Bi1 Cl1 O2 Sr1 [#141] was studied in r²SCAN+rVV10, where its E_form equals -2.30 eV atom⁻¹.
Within r²SCAN+rVV10, KBa2NPo [Pmc21] is found to have an E_form of -0.95 eV atom⁻¹.
Within DFT-r2SCAN, Al1 Li1 S2 [#156] is found to have an E_form of -1.32 eV atom⁻¹.
Ba1 Mg4 Sb4 Sr1 [#164] was studied in DFT-HSE06, where its E_form equals -0.91 eV atom⁻¹.
buetschliite (K2CaC2O6) was studied in DFT (LDA) (remark: doubtful: it includes the strain energy of another functional's geometry), where its E_form equals -2.29 eV atom⁻¹.
Cl2 Hf1 O1 Zr1 [#156] was studied in r²SCAN+rVV10, where its E_form equals -2.01 eV atom⁻¹.
Within vdW-DF2, C1 N1 Nb2 [#156] is found to have an E_form of -0.60 eV atom⁻¹.
Tl2ZrSnS4 [C2/c] was studied in DFT-r2SCAN, where its E_form equals -1.00 eV atom⁻¹.
Y2ZnO4 [I4/mmm] was studied in DFT-r2SCAN, where its E_form equals -3.08 eV atom⁻¹.
Within r²SCAN+rVV10, Sr2LaH7 [Immm] is found to have an E_form of -0.66 eV atom⁻¹.
C3 Ti2 V1 [#139] was studied in DFT (LDA), where its E_form equals -0.80 eV atom⁻¹.
Au1 In1 S1 Te1 [#24] was studied in DFT-PBEsol, where its E_form equals -0.20 eV atom⁻¹.
Gd2 Si6 Th1 [#191] was studied in DFT-r2SCAN, where its E_form equals -0.58 eV atom⁻¹.
LiFe2O3 [P-1] was studied in r²SCAN+U, where its E_form equals -1.76 eV atom⁻¹.
Within DFT-PBE, Cs4TiSe4 [P42/nmc] is found to have an E_form of -1.29 eV atom⁻¹.
Within DFT-r2SCAN, Zn2SiO4-II is found to have an E_form of -2.25 eV atom⁻¹. Experimentally, Zn2SiO4 (R-3) has a formation enthalpy of -1636.7 kJ/mol, or -2.4233 eV/atom (298 K).
Ge1 Hf1 Ir1 [#62] was studied in DFT-r2SCAN, where its E_form equals -0.90 eV atom⁻¹.
P1 Sb1 Ti2 [#194] was studied in DFT-r2SCAN, where its E_form equals -1.01 eV atom⁻¹.
Within AM05, N2 Nb1 Ti1 [#164] (remark: doubtful: it includes the strain energy of another functional's geometry) is found to have an E_form of -1.51 eV atom⁻¹.
NaAg2TaO4 [P2/c] was studied in DFT-r2SCAN, where its E_form equals -1.84 eV atom⁻¹.
NaRuP [P4/nmm] was studied in r²SCAN+rVV10, where its E_form equals -0.66 eV atom⁻¹.
Al4 Li1 [#216] was studied in DFT-r2SCAN, where its E_form equals 0.22 eV atom⁻¹.
Within rSCAN, Al1 Bi2 Sc1 [#160] (remark: doubtful: it includes the strain energy of another functional's geometry) is found to have an E_form of -0.16 eV atom⁻¹.
F4 Mn1 Ni1 [#65] was studied in DFT-PBE, where its E_form equals -2.02 eV atom⁻¹.
ZrGa2 [Imma] was studied in DFT-r2SCAN, where its E_form equals -0.64 eV atom⁻¹.
Ba2 Si1 [#62] was studied in r²SCAN+rVV10, where its E_form equals -0.47 eV atom⁻¹. In experiments on it, the formation enthalpy is -107 kJ/mol (powder, Knudsen effusion vapour pressures).
Ga1 P1 [#166] was studied in DFT-PBE, where its E_form equals -0.30 eV atom⁻¹. Measurements on Ga1 P1 (cubic, F-43m) find a formation enthalpy of -102.5 kJ/mol (298 K).
Within DFT-PBEsol, antiperovskite La3InN [#221] is found to have an E_form of -0.94 eV atom⁻¹.
Cs4BiO3I [P3m1] was studied in r²SCANh, where its E_form equals -1.53 eV atom⁻¹.
Within r²SCAN+rVV10, Au1 Se2 [#164] is found to have an E_form of 0.02 eV atom⁻¹.
Within DFT-PBEsol, Ta1 Ti2 W1 [#225] is found to have an E_form of 0.09 eV atom⁻¹.
Ag1 Na1 S1 [#129] was studied in DFT-r2SCAN, where its E_form equals -0.66 eV atom⁻¹.